formula, source, unit cell volume
"H4C6S4N3 (P212121, Z = 4, 293 K, diffraction)", measured, "865.6 Å³, or 12.73 Å³ per atom"
"Rb4Br2O (I4/mmm, Z = 2, diffraction)", measured, "511.2 Å³, or 36.52 Å³ per atom"
"MgPr (CsCl type, Pm-3m, 2 atoms per cell, 298 K)", measured, "58.86 Å³, or 29.43 Å³ per atom"
"CaCo2P2 (I4/mmm, 10 atoms per cell)", measured, "142.8 Å³, or 14.28 Å³ per atom"
"TmNiIn (Fe2P type, P-62m, Z = 3)", measured, "176.9 Å³, or 19.65 Å³ per atom"
"NbS (NiAs type, P63/mmc, 4 atoms per cell)", measured, "61.67 Å³, or 15.42 Å³ per atom"
"KNbO3 (cubic perovskite, Pm-3m, Z = 1, 698 K)", measured, "65.03 Å³, or 13.01 Å³ per atom"
"Rb2Ca2(SO4)3 (langbeinite, P213, Z = 4)", measured, "1181 Å³, or 15.54 Å³ per atom"
"Sm3Sb4Pt7 (C2/m, Z = 2, diffraction)", measured, "563.4 Å³, or 20.12 Å³ per atom"
"CoSb3 (skutterudite, Im-3, Z = 8, powder, pristine, never compressed)", measured, "736.4 Å³, or 23.01 Å³ per atom"
"MnO (Fm-3m, Z = 4, diffraction)", measured, "87.91 Å³, or 10.99 Å³ per atom"
"RhBi4 (α, cubic Ia3d, Ia-3d, 120 atoms per cell)", measured, "3327 Å³, or 27.72 Å³ per atom"
"Gd6Ta4Al43 (P63/mcm, Z = 2, 293 K, diffraction)", measured, "1910 Å³, or 18.02 Å³ per atom"
"K4ZnAs2 (R-3m, hexagonal axes, 21 atoms per cell, 293 K, diffraction structure refinement)", measured, "770 Å³, or 36.67 Å³ per atom"
"C7H2BrF4NO (P-1, Z = 2, 143 K, diffraction)", measured, "388.8 Å³, or 12.15 Å³ per atom"
"NiCO3 (calcite structure, R-3c, hexagonal axes, Z = 6, powder, 300 K, energy-dispersive XRD)", measured, "270.1 Å³, or 9.00 Å³ per atom"
"BeCu (γ, B2, Pm-3m, 2 atoms per cell)", measured, "19.73 Å³, or 9.86 Å³ per atom"
"TiSe2 (1T, normal (high-temperature) phase, P-3m1, 3 atoms per cell)", measured, "64.57 Å³, or 21.52 Å³ per atom"
"RbAgO (I-4m2, Z = 8, diffraction)", measured, "589.2 Å³, or 24.55 Å³ per atom"
"LiMg3P3O11 (Pnma, Z = 4, 298 K, diffraction)", measured, "796.4 Å³, or 11.06 Å³ per atom"
"CaMoO4 (I41/a, 24 atoms per cell)", measured, "312.9 Å³, or 13.04 Å³ per atom"
"Ce4Se3O4 (Amm2, Z = 2, 293 K, diffraction)", measured, "447 Å³, or 20.32 Å³ per atom"
"PrB6 (D2_1 (CaB6 type), Pm-3m, Z = 1)", measured, "69.93 Å³, or 9.99 Å³ per atom"
"PbS2 (CdI2 type (C6), P-3m1, 3 atoms per cell, synthesized under high pressure)", measured, "77.45 Å³, or 25.82 Å³ per atom"
"InCo3SnS2 (alloy, R-3m, hexagonal axes, Z = 3, 298 K, powder neutron diffraction)", measured, "330.3 Å³, or 15.73 Å³ per atom"
"Sr2CoReO6 (I4/m, Z = 2, powder, neutron diffraction)", measured, "246.1 Å³, or 12.30 Å³ per atom"
"SnBi2Te4 (R-3m, hexagonal axes, Z = 3, powder X-ray diffraction at room temperature)", measured, "699 Å³, or 33.28 Å³ per atom"
"LuAlSi (Cmcm, Z = 4, 295 K, powder X-ray diffraction)", measured, "223.1 Å³, or 18.60 Å³ per atom"
"Ba2Ni9B6 (R-3c, hexagonal axes, Z = 6, diffraction)", measured, "1266 Å³, or 12.41 Å³ per atom"
"BaZrSi3O9 (bazirite, P-6c2, Z = 2, synthetic)", measured, "394.4 Å³, or 14.08 Å³ per atom"
"ZrSi2 (Cmcm, 12 atoms per cell, X-ray powder diffraction)", measured, "200.1 Å³, or 16.67 Å³ per atom"
"Lu3Fe5O12 (Ia-3d, 160 atoms per cell, X-ray diffraction)", measured, "1854 Å³, or 11.59 Å³ per atom"